Computed values

Crystal; Space group; observed; Functional; Remark; Fractional change in magnetic moment per fractional change in volume; K [GPa]
rhombohedral Ba6PdAg; R-3, No. 148; -; DFT (r2SCAN); -; 0.11; 12.2
CeIr2Sn2; P4/nmm; -; DFT (r2SCAN); -; 0.69; 135
monoclinic CeTiO3Br; C2/m, No. 12; -; r2SCAN+U; -; 0.03; 61.6
Eu2Ru2O7; Fd-3m; -; DFT (r2SCAN); -; 0.31; 181
BaPd2O4; I41/a; -; DFT (r2SCAN); -; 0.25; 90.5
orthoferrite SmFeO3; Pnma; bulk modulus = 183 GPa (orthorhombic perovskite, powder, synchrotron XRD in diamond anvil cell); r2SCAN+U; 4f moments left out; 0.12; 190
TaFeCo2; P4/mmm; -; DFT (r2SCAN); -; 0.95; 235
hexagonal RuBe2; P63/mmc, No. 194; -; DFT (r2SCAN); -; 18.1; 208
orthorhombic Ba3Ca2; Cmcm, No. 63; -; DFT (r2SCAN); -; -0.10; 10.7
trigonal MgCoRuO6; P-31c, No. 163; -; r2SCAN+U; -; -0.59; 132
tetragonal CaFeNiGe2; I-4m2, No. 119; -; DFT (r2SCAN); -; 0.75; 90.4
MnRh6Pd; P4/mmm; -; DFT (r2SCAN); -; 1.05; 234